Calculated properties

In1 Pd4 Sr2 Zn3 [P-4m2, tetragonal] by r2SCAN meta-GGA => E_form -0.61 eV atom⁻¹
Ni1 Sc1 [Pm-3m, cubic] by BLYP => E_form -0.60 eV atom⁻¹ [experimental value: formation enthalpy -89.3 kJ/mol (by direct synthesis calorimetry)]
AgBO2 [I-42d] by r2SCAN meta-GGA => E_form -1.55 eV atom⁻¹
Ca2 Ga2 Mg1 [C2/m, monoclinic] by r2SCAN meta-GGA => E_form -0.43 eV atom⁻¹
Cr3 Li2 Mn1 O8 [C2/m, monoclinic] by r2SCAN+U => E_form -2.25 eV atom⁻¹
Hg1 I3 Li1 [C2/m, monoclinic] by DFT-LDA => E_form -0.95 eV atom⁻¹
H5 Pt1 Rb3 [P4/mbm, tetragonal] by r2SCAN meta-GGA => E_form -0.43 eV atom⁻¹
Cu2 Pa1 S4 Tl2 [C2/m, monoclinic] by r2SCAN meta-GGA => E_form -0.94 eV atom⁻¹
LaAgAl6 [P4/mmm] by r2SCAN meta-GGA => E_form -0.26 eV atom⁻¹
Li4FePtO6 [C2] by r2SCAN+U => E_form -1.71 eV atom⁻¹
KAm(NH2)4 [C2/c] by r2SCAN meta-GGA => E_form -0.50 eV atom⁻¹
Au1 Co2 Se12 Ta4 [C2/m, monoclinic] by r2SCAN+rVV10 => E_form -0.71 eV atom⁻¹